1. Y4Sb3 (I-43d): DFT-r2SCAN net spin moment 0.38 μB/atom
2. TiCoBa2O6 (C2/m): r2SCAN+U C11 231 GPa, C12 79.9 GPa, C13 70.0 GPa, C22 205 GPa, C23 58.6 GPa, C33 256 GPa
3. Mg4CdS2Se3 (R3m): PET-OMAD-S (machine-learned potential) cell volume per atom 25.1 Å3/atom
4. ScCaF5 (Immm): DFT-r2SCAN shear modulus 30.7 GPa, Young's modulus 81.1 GPa, Poisson's ratio σ 0.32, ρ 2.68 g cm⁻³, incompressibility K 72.1 GPa, universal anisotropy factor A_U 7.9
5. GaIr4Sr2Si3 (P-4m2): DFT-r2SCAN shear modulus 61.9 GPa, Young's modulus 163 GPa, Poisson's ratio σ 0.32, ρ 10.2 g cm⁻³, incompressibility K 148 GPa, universal anisotropy factor A_U 0.12
6. YCuGeTe3 (Pnma): r2SCAN+rVV10 Te 5s PDOS per atom integrated over occupied states 1.8, occupied Te 5s band center relative to the valence band maximum -11.06 eV, Te 5p PDOS per atom integrated over occupied states 4.4, occupied Te 5p band center relative to the valence band maximum -2.60 eV
7. Bi2Cu(SeO3)4 (P21/c): DFT-r2SCAN energy separation to the next valence band of the same spin 0.30 eV
8. Mo2O2ICl7 (P1), under 0.5 GPa: r2SCAN+rVV10 calculated direct band gap 0.754 eV
9. MnPSe3 (R-3): BEEF-vdW a-axis length 6.466 Å, unit cell dimension c 21.551 Å; vs measured: a = 6.38, c = 20.023 Å (295 K, powder X-ray diffraction)
10. ZrCaP2O8 (P-3m1): DFT-PBEsol compression modulus 86 GPa
11. Ni5InAl4 (P4/mmm): DFT-r2SCAN σ_abs/V for a small spherical nanoparticle in water at λ = 400–700 nm 19 μm²/μm³, σ_abs/V for a small spherical nanoparticle in water at λ = 700–1350 nm 10 μm²/μm³
12. CaSO4 (P6222), at 300 K: DFT-r2SCAN lattice component of thermal conductivity (κ_l) 2.8 W/m·K, κ_lat without phonon-isotope scattering 2.8 W/m·K, lattice thermal conductivity including grain-boundary scattering (100 nm grains) 2.2 W/m·K, thermal diffusivity α (lattice only) 1.5 mm²/s, C_V 1.85 MJ/(m³ K), heat-capacity-weighted anharmonic linewidth (% of frequency) 2.9; vs measured: CaSO4 (anhydrite, orthorhombic, Cmcm): thermal conductivity 5.6 W/(m K) (298 K, tensor component k11)
13. SmSbTe (P4/nmm): r2SCAN+rVV10 PDOS(E_F) of samarium 5d orbitals per eV per atom of Sm 0.060, PDOS(E_F) of antimony 5s orbitals per eV per atom of Sb 0.026, PDOS(E_F) of antimony 5p orbitals per eV per atom of Sb 0.18, PDOS(E_F) of tellurium 5s orbitals per eV per atom of Te 0.006, PDOS(E_F) of tellurium 5p orbitals per eV per atom of Te 0.27
14. BeNaSb (P63/mmc), 600 K: DFT-r2SCAN median mean free path of heat-carrying phonons 13 nm, median group velocity v_g of the heat carriers 2.6 km/s, τ_median of heat-conducting phonons 4.6 ps
15. Pd7MgTe2 (I4/mmm): DFT-r2SCAN distance between the nearest palladium and tellurium atoms 2.67 Å, distance between the nearest magnesium and palladium atoms 2.78 Å, distance between nearest palladium atoms 2.78 Å
16. cadmium oxide (P3m1), 300 K: DFT-r2SCAN lattice component of thermal conductivity (κ_l) 9.1 W/m·K, κ_lat without phonon-isotope scattering 9.4 W/m·K, lattice thermal conductivity including grain-boundary scattering (100 nm grains) 6.6 W/m·K, thermal diffusivity α (lattice only) 4.2 mm²/s, C_V 2.17 MJ/(m³ K), heat-capacity-weighted anharmonic linewidth (% of frequency) 1.2
17. NbLa2KO6 (C2/m): DFT-r2SCAN single-axis rms displacement u_rms (K, 298 K) 0.111 Å, single-axis rms displacement u_rms (La, 298 K) 0.070 Å, single-axis rms displacement u_rms (Nb, 298 K) 0.066 Å, single-axis rms displacement u_rms (O, 298 K) 0.091 Å
18. ZrLiSe2 (P-3m1): DFT-r2SCAN mean on-site interatomic force constant (IFC) for Li 24 N/m, mean on-site interatomic force constant (IFC) for Zr 120 N/m, mean on-site interatomic force constant (IFC) for Se 117 N/m
19. Bi3AuBa2 (Pmm2): r2SCAN+rVV10 ħω_p (intraband, unscreened) 2.82 eV, minimum Drude plasma frequency over polarization directions 2.21 eV, lowest bulk plasmon energy 10.21 eV, percentage of solar radiation absorbed by an opaque slab 54 %, VLT (10 nm film) 32 %, energy width ΔE of the hyperbolic window 0.29 eV
20. CaPd4 (Imma): DFT-r2SCAN ε″ (interband, 3 eV) 10, ε″ (interband, 5 eV) 5.7
21. Zn2HgMg2Se5 (I-4m2): DFT-r2SCAN lowest ω_opt(Γ) (< 0 if imaginary) 25.83 cm^-1, ε_∞ (isotropic average) 6.064, zero-frequency electronic refractive index (directional average) 2.462
22. InAu2Y3 (P4/mmm): WC density of states within about 0.2 eV of the Fermi energy 0.665 states/eV per atom, modulus of rigidity (Hill average) 33.21 GPa, aggregate Young's modulus Y (VRH) 88.40 GPa, c11 120.2 GPa, c12 69.36 GPa, c13 74.47 GPa
23. Cr3Si-type AlMo3, XPS Mo 3d5/2 signal: DFT-HSE06 Fermi-level-referenced binding energy (BE) 226.56 eV
24. SnHgTl2Se4 (I-42m): HSE06 with spin–orbit coupling thermopower S (undoped, a direction, 600 K) 162 μV K⁻¹, thermopower S (undoped, a direction, 900 K) 66 μV K⁻¹, thermoelectric power of the undoped crystal parallel to the c axis at 600 K -450 μV K⁻¹, thermoelectric power of the undoped crystal parallel to the c axis at 900 K -390 μV K⁻¹
25. rubidium tungstate (C2/m): DFT-HSE06 calculated band gap 6.17 eV
26. U3NiO10 (P-1): r2SCAN+U O 2p PDOS per atom integrated over occupied states 4.5, occupied O 2p band center relative to the valence band maximum -2.62 eV
27. Hf2ScSr3As6 (C2/m): r2SCAN+rVV10 σ_abs/V for a small spherical nanoparticle in water at λ = 400–700 nm 18 μm²/μm³, σ_abs/V for a small spherical nanoparticle in water at λ = 700–1350 nm 6.2 μm²/μm³
28. RhCaN (P42/mmc): DFT-r2SCAN cell volume per atom 16.1 Å3/atom
29. Ga5P3Te3 (Pmm2): DFT-HSE06 calculated direct gap E_g^dir 0.50 eV, calculated electronic band gap E_g with SOC included 0.32 eV, calculated spin-orbit-corrected direct band-gap energy 0.50 eV
30. MoTiY2CSi2 (Cm): vdW-DF-cx density of states within about 0.2 eV of the Fermi energy 0.660 states/eV per atom
31. Ru5Zr2MgSi2 (P4/mbm): DFT-r2SCAN ħω_p (intraband, unscreened) 2.85 eV, minimum Drude plasma frequency over polarization directions 2.15 eV, lowest bulk plasmon energy 20.60 eV, percentage of solar radiation absorbed by an opaque slab 48 %, VLT (10 nm film) 19 %, energy width ΔE of the hyperbolic window 0.00 eV
32. Ga3InPt4Ba2 (P-4m2): DFT-r2SCAN plasma energy 4.55 eV, √⟨v_F²⟩ 6.03 ×10⁵ m/s, ρλ 14.9 ×10⁻¹⁶ Ω m², smallest intraband plasma frequency 3.01 eV, Drude plasma energy (maximum over directions) 5.14 eV, best-axis ρλ 11.5 ×10⁻¹⁶ Ω m²